NaCl-type scandium monoselenide (ScSe); PBEsol; average linear CTE at room temperature 14.13 ppm/K; mean Gruneisen parameter ⟨γ⟩ (300 K) 1.918; C_P(T = 300 K) 49.20 J/(mol K); entropy S at T = 298.15 K 69.66 J/(mol K)
ZnSe (zinc monoselenide); PBEsol; average linear CTE at room temperature 7.383 ppm/K; mean Gruneisen parameter ⟨γ⟩ (300 K) 0.828; C_P(T = 300 K) 47.54 J/(mol K); entropy S at T = 298.15 K 72.28 J/(mol K) [experiment: linear thermal expansion coefficient = 7.57 10⁻⁶/K (CVD material), Grüneisen parameter = 0.75 (high-temperature value, thermal expansion), heat capacity = 51.4 J/(mol K), standard entropy = 72.12 J/(mol K) (298 K, from fit to measured heat capacities, calorimetry)]
Au (gold); PET-OMAD-S (machine-learned potential); average linear CTE at room temperature 16.82 ppm/K; mean Gruneisen parameter ⟨γ⟩ (300 K) 3.373; C_P(T = 300 K) 25.78 J/(mol K); entropy S at T = 298.15 K 48.52 J/(mol K) [experiment: linear thermal expansion coefficient = 14.3 10⁻⁶/K (298 K, electrodeposited), Grüneisen parameter = 2.97, heat capacity = 25.2 J/(mol K) (293 K, pure), standard entropy = 47.4 J/(mol K) (fcc, 298.15 K)]
rock-salt SrO (space group Fm-3m); PBEsol; average linear CTE at room temperature 12.83 ppm/K; mean Gruneisen parameter ⟨γ⟩ (300 K) 1.634; C_P(T = 300 K) 45.78 J/(mol K); entropy S at T = 298.15 K 54.86 J/(mol K) [experiment: linear thermal expansion coefficient = 13.5 10⁻⁶/K (NaCl type), Grüneisen parameter = 1.743 (rock salt, 298 K, thermodynamic, from expansion, bulk modulus and heat capacity), heat capacity = 10.67 cal/(mol K) (298 K), standard entropy = 54.4 J/(mol K) (298.15 K, evaluated compilation)]
rock-salt lanthanum monotelluride (LaTe) (space group Fm3̄m); PET-OMAD-S (machine-learned potential); average linear CTE at room temperature 7.238 ppm/K; mean Gruneisen parameter ⟨γ⟩ (300 K) 1.363; C_P(T = 300 K) 49.40 J/(mol K); entropy S at T = 298.15 K 97.18 J/(mol K) [experiment: linear thermal expansion coefficient = 18 10⁻⁶/K (293 to 573 K, X-ray)]
NaCl (common salt); PBEsol; average linear CTE at room temperature 38.43 ppm/K; mean Gruneisen parameter ⟨γ⟩ (300 K) 1.657; C_P(T = 300 K) 50.58 J/(mol K); entropy S at T = 298.15 K 71.94 J/(mol K) [experiment: linear thermal expansion coefficient = 39.5 10⁻⁶/K (283 K), Grüneisen parameter = 1.56 (295 K, quoted experimental value), heat capacity = 50.5 J/(mol K) (298 K), standard entropy = 72.5 J/(mol K) (halite, 298 K)]
cubic dimagnesium silicide (Mg2Si); PBEsol; average linear CTE at room temperature 13.96 ppm/K; mean Gruneisen parameter ⟨γ⟩ (300 K) 1.345; C_P(T = 300 K) 68.58 J/(mol K); entropy S at T = 298.15 K 76.47 J/(mol K) [experiment: linear thermal expansion coefficient = 14.8 10⁻⁶/K (CaF2 type), Grüneisen parameter = 1.32 (high-temperature value, thermal expansion), heat capacity = 67.86 J/(mol K) (C1 type, 298 K), standard entropy = 81.6 J/(mol K) (298 K)]
cubic zirconium(IV) carbide (ZrC); PET-OMAD-S (machine-learned potential); average linear CTE at room temperature 4.416 ppm/K; mean Gruneisen parameter ⟨γ⟩ (300 K) 1.224; C_P(T = 300 K) 38.24 J/(mol K); entropy S at T = 298.15 K 34.46 J/(mol K) [experiment: linear thermal expansion coefficient = 6.7 10⁻⁶/K (fcc), heat capacity = 37.9 J/(mol K) (298 K), standard entropy = 7.96 cal/(mol K) (single crystal, 298.15 K)]